DFT results

Calculations on La3GaI3 (lanthanum gallium iodide) (I4132) with r2SCAN+rVV10 yield a states at Fermi level with spin-orbit coupling of 0.45 per eV per atom.
Calculations on hexagonal FeGe (P6/mmm) with DFT (r2SCAN) yield a volume of 15 Å³/atom. Experimentally, FeGe (P213) has a volume of 12.89 Å³/atom (diffraction).
Calculations on Nb12PtAl3 intermetallic (Pmmm) with DFT (r2SCAN) yield a states at the Fermi level per eV per atom of its element (Nb 4d) of 1.22, a states at the Fermi level per eV per atom of its element (Pt 5d) of 0.31 and a states at the Fermi level per eV per atom of its element (Al 3p) of 0.32.
With DFT (r2SCAN), we obtain for Ba8Sr2Ag intermetallic (C2/m) an elastic constant (C11) of 20.5 GPa, an elastic constant (C12) of 5.5 GPa, an elastic constant (C13) of 4.8 GPa, an elastic constant (C22) of 17.4 GPa, an elastic constant (C23) of 6.2 GPa and an elastic constant (C33) of 16.0 GPa.
Calculations on AlNb3(PO4)6 (R3) with r2SCAN shifted to the HSE06 gap yield an onset of direct absorption at 1 per μm of 4.58 eV, a calculated onset above band gap of 0.08 eV, an onset of direct absorption at 10 per μm of 4.68 eV, a direct absorption at 589 nm of 0.00 per μm and an efficiency of an ideal solar cell 0.5 μm thick by direct absorption of 0.0 %.
Calculations on MgZr2Au3 (P4/mmm) with DFT (r2SCAN) yield a formation energy of -0.6 eV/atom.
With WC, we obtain for SrPt3P (strontium platinum phosphide) (I4mm) (lattice fixed to that of CaPt3P) a calculated band gap of 0.0 eV. Experimentally, unstrained SrPt3P (P4/nmm) has a band gap of 0 eV (a metal, no gap).
With DFT (r2SCAN), we obtain for LiLuF4 (I41/amd) an electronic permittivity of 2.16, a lowest optical vibration at Γ of 73 cm⁻¹ and a highest vibration at Γ, with the longitudinal shift of 709 cm⁻¹.
With DFT (r2SCAN), we obtain for CaNb3O6 (Immm) an electron density of states mass of 2.5 m_e, an effective density of conduction states at 300 K of 1e+20 per cm³, a distance to the next conduction band of its spin of 0.04 eV, a hole mass of 1.8 m_e, a hole density of states mass of 4.0 m_e and an effective density of valence states at 300 K of 2e+20 per cm³.
Calculations on AuGa4Sb (R-3m) with DFT (r2SCAN) yield a density of 7.560 g/cm³, a mean distance to the nearest neighbour of 2.667 Å, a lattice constant a of 4.347 Å, a lattice constant c of 24.06 Å and a mean distance from the Ga site to its first shell of neighbours of 2.836 Å.
Calculations on Pt4AgAu4 intermetallic (I4/mmm) with DFT (r2SCAN) yield a mean Bader charge (Pt) of -0.07 e, a mean Bader charge (Ag) of 0.32 e and a mean Bader charge (Au) of -0.01 e.
With DFT (r2SCAN), we obtain for LiCmSiO4 (P21/c) an energy above hull of 3 meV/atom, a cohesive energy of 6.19 eV/atom, a density of 6.47 g/cm³, a net moment of 0.00 μB per formula unit and a formation energy with spin-orbit coupling of -3.123 eV/atom.
With DFT (r2SCAN), we obtain for a neutral In vacancy in Sr2InTaO6 (P21/c) (In-rich) a unrelaxed formation energy of 10.75 eV and a change of net moment of 1 μB.
Calculations on 2H-NbSe2 (P63/mmc) with PBEsol+DMFT at 600 K with a fixed double counting yield a magnetic ions' share of the states at the poorer edge of the gap by DMFT, taken as 0 if there is no gap or a wide band sets it of 0.00 %.
With r2SCAN+rVV10, we obtain for Sr3Rh2Sb3 (strontium rhodium antimonide) (Cmcm) a states at Fermi level with spin-orbit coupling of 0.59 per eV per atom.
With r2SCAN+rVV10, we obtain for CuAu-I-type Ga2SbAs a specific heat at 300 K of 0.281 J/(g K).
With DFT (PBEsol), we obtain for YSc2Hf3Ir6 (Immm) a longitudinal speed of sound in a polycrystal of 4.258 km/s, a transverse speed of sound in a polycrystal of 2.014 km/s and an elastic Debye temperature of 261.8 K.
Calculations on GdScO3 (gadolinium scandium oxide) (R-3) with DFT (r2SCAN) yield a Neel temperature of 4.3 K, a mean field temperature of 7.2 K, a Curie Weiss temperature of -6.7 K, a magnon bandwidth of 0.53 meV, a fastest magnon speed of 0.17 km/s and a slowest magnon speed of 0.13 km/s. Experimentally, GdScO3 (Pnma) has a Néel temperature of 2.6 K (by magnetisation and heat capacity, on a single crystal) and a Curie-Weiss temperature of -6 K (approximate, Curie-Weiss fit 1.2-80 K, magnetic susceptibility).
Calculations on Ni6ZnIn intermetallic (P4/mmm) with DFT (r2SCAN) yield an electrons per atom (filled shells, In 5p) of 2.6 and a band centre from the Fermi level (filled shells, In 5p) of -4.15 eV.
With DFT (r2SCAN), we obtain for Ca3(BO3)As (P63/mmc) an elastic constant (C11) of 166 GPa, an elastic constant (C12) of 43.5 GPa, an elastic constant (C13) of 31.0 GPa, an elastic constant (C33) of 105 GPa and an elastic constant (C44) of 38.1 GPa.
With r2SCAN+U, we obtain for La2NiMnO6 (P21/c) a field gradient Vzz (La) of -9.99 ×10²¹ V/m², a field gradient's asymmetry (La) of 0.16, a quadrupole coupling size (La) of 49.8 MHz, a highest NQR line (La) of 10.6 MHz, a field gradient Vzz (Ni) of 0.062 ×10²¹ V/m² and a field gradient's asymmetry (Ni) of 0.90.
With DFT (r2SCAN), we obtain for Au6InGa2 intermetallic (C2/c) a plasma frequency of 5.85 eV, a rms Fermi velocity of 9.54 ×10⁵ m/s, a resistivity times mean free path of 14.6 ×10⁻¹⁶ Ω m², a lowest plasma frequency of 5.25 eV, a highest plasma frequency of 6.65 eV and a resistivity times mean free path along best axis of 11.9 ×10⁻¹⁶ Ω m².
With DFT (r2SCAN), we obtain for NaLi2Se8S (Imm2) a density of states within about 0.4 eV of the Fermi level of 0.280 states/eV per atom and a highest zone-centre vibration of the computed cell of 407.5 cm⁻¹.
With DFT (r2SCAN), we obtain for GaIn3As3P (R3m) (remark: without LO-TO splitting) a highest zone-center phonon frequency of 322 cm-1.